| Crystal | Space group | Case | Functional | Remark | Result | measured |
|---|---|---|---|---|---|---|
| NaLa2BiO6 | P21/c | - | DFT (r2SCAN) | - | formation energy per atom -2.54 eV per atom | - |
| TaP | I4_1md, #109 | at 4 GPa | PET-OMAD-S (machine-learned potential) | - | G_Hill 113.5 GPa; E_VRH 290.2 GPa; elastic constant C11 360.1 GPa; elastic constant C12 185.7 GPa; elastic constant C13 152.4 GPa; elastic constant C33 290.0 GPa | - |
| Al2NbTa | Fm-3m, #225 | on the lattice of TaNbMo2 | DFT (PBEsol) | without LO-TO splitting | maximum zone-center phonon frequency (no LO-TO splitting) 302 cm-1 | - |
| MoWS4 | C2/m, #12 | 2D form, 2 layers | MACE-MPA-0+D3(BJ) (machine-learned potential) | - | energy of cleavage 0.51 J/m² | - |
| TmZn5 | P6/mmm | - | r²SCAN, quasi-harmonic to first order | - | r2SCAN-calculated average linear thermal expansivity at T = 300 K 17.0 ppm/K; mean αL (r²SCAN, 300–1000 K) 17.5 ppm/K; mode-averaged Grüneisen parameter at 300 K calculated with the r²SCAN functional 1.92; thermal pressure coefficient αK_T at 300 K calculated with r²SCAN 4.72 MPa/K | - |
| Sn2SeS3 | P-3m1 | sheet, 1 layer | PET-OMat-S+D3(BJ) (machine-learned potential) | - | energy of cleavage 0.32 J/m² | - |
| δ-TiH2 | - | - | MS2 | - | density of states N(E) averaged over approximately EF ± 0.4 eV 0.451 states/eV per atom | - |
| Rb7Br9 | Pccm, #49 | - | r²SCAN+rVV10 | - | ρ_calc 3.41 g/cc; E_hull (compound itself excluded from the hull) 20 meV atom⁻¹; cohesive energy 2.93 eV per atom | - |
| CsICl2 | Pa-3, #205 | - | DFT (r2SCAN) | - | ρ_calc 3.39 g/cc; cohesive energy 2.45 eV per atom | CsICl2 (R-3m): density 3.86 g/cm³ |
| CoNaCsI4 | Pnma, #62 | - | r²SCAN+rVV10 | - | magnetization M 0.00 μB per atom | - |
| CoCuSeCl | I2_12_12_1, #24 | - | DFT (r2SCAN) | - | average volume per atom 20.7 Å3/atom | - |
| RuY2Li(100) surface | Amm2, #38 | another cut | r²SCAN+rVV10 | - | specific surface energy 1.11 J/m² | - |
| SnGe2SiO8 | C2/m, #12 | -1% biaxial strain in the (001) plane | MS2 | - | calculated energy gap 2.37 eV | - |
| AlBaH3 | P2_1/m, #11 | - | DFT (r2SCAN) | - | ρ_calc 3.47 g/cc; E_hull (compound itself excluded from the hull) 55 meV atom⁻¹; cohesive energy 2.97 eV per atom | - |
| merenskyite (PdTe2) | - | at 2 GPa | DFT (r2SCAN) | - | resistivity–mean free path product in the basal plane 12.87 10⁻¹⁶ Ω m²; ρλ along the c-axis 14.22 10⁻¹⁶ Ω m² | - |
| rutile ZnF2 | - | - | DFT (PBEsol) | - | B0 113 GPa | bulk modulus 110.54 GPa (rutile, 298 K, adiabatic, Hill average of single-crystal constants, ultrasonic pulse) |
| zinc-blende InP | F-43m | - | DFT (PBEsol) | - | elastic constant C44 43.27 GPa; VRH Poisson's ratio 0.292; Vickers hardness predicted by an empirical model 4.873 GPa; speed of sound (longitudinal, polycrystalline) 4.799 km s⁻¹; polycrystalline shear wave velocity 2.599 km s⁻¹; Debye temperature derived from elastic moduli 294.0 K | C44 45.5 GPa, Poisson's ratio 0.292 (isotropic average of measured elastic constants), nanoindentation hardness 5.1 GPa, longitudinal speed of sound 5.13 km/s, transverse speed of sound 3.1 km/s, Debye temperature 322 K (calorimetric, low-temperature specific heat) |
| CdHg2 | P6/mmm, #191 | wavelength: 633, thickness: 10 | DFT (r2SCAN) | - | lowest principal plasma energy 6.32 eV; R(633 nm) 60 %; Q_LSP (−ε′/ε″) at 633 nm 0.12; color coordinate L* 86; a* (CIE 1976 L*a*b*) -4; CIE 1976 colour parameter b* -4 | - |
| CrNa2F4 | P4/mmm, #123 | - | r²SCAN+U | - | average volume per atom 13.7 Å3/atom | CrNa2F4 (P21/c): volume 12.92 Å³/atom (diffraction) |
| Cs3VO8C | Cm, #8 | - | r²SCAN+rVV10 | - | calculated energy gap 2.66 eV | - |
| TcCl2F2 | I-42m, #121 | - | DFT (r2SCAN) | - | magnetization M 0.00 μB per atom | - |
| AlN | F-43m | - | GW (G₀W₀@PBEsol) | - | calculated energy gap 4.76 eV | band gap 5.34 eV (zinc blende, indirect) |
| Sn2LaKO6 | I-42m, #121 | - | r²SCAN+rVV10 | - | magnetization M 0.00 μB per atom | - |
| HgLi2Br4 | Pc, #7 | - | DFT (PBEsol) | - | magnetization M 0.00 μB per atom | - |
| NbAsP | Cm, #8 | - | DFT-LDA | doubtful: it includes the strain energy of another functional's geometry | formation energy per atom -0.68 eV per atom | - |
| ScCoSb | Pnma | no spin | DFT (r2SCAN) | - | ρ_calc 7.04 g/cc; cohesive energy 4.35 eV per atom; electronic DOS g(EF) 1.00 per eV per atom | - |
| TlZrB | P6_3/mmc, #194 | - | DFT (r2SCAN) | - | ρ_calc 9.95 g/cc; cohesive energy 5.17 eV per atom; electronic DOS g(EF) 0.32 per eV per atom | - |
| CuBiBaS3 | Cmcm, #63 | - | r²SCAN+rVV10 | - | ρ_calc 5.92 g/cc; E_hull (compound itself excluded from the hull) -8 meV atom⁻¹; cohesive energy 4.14 eV per atom | - |
| WSeTe | R3m, #160 | 2D form, 3 layers | PBE+D3(BJ) | doubtful | E_vac − E_CBM 3.14 eV | - |
| rutile OsO2 | - | - | DFT-LDA | - | density of states N(E) averaged over approximately EF ± 0.2 eV 0.531 states/eV per atom | - |
| ZrHfC2 | P4/mmm | on the lattice of ZrTaC2 | DFT-LDA | - | density of states N(E) averaged over approximately EF ± 0.2 eV 0.136 states/eV per atom | - |
| Li4BaCd | P-3m1 | - | r²SCAN+rVV10 | - | average volume per atom 28.4 Å3/atom | - |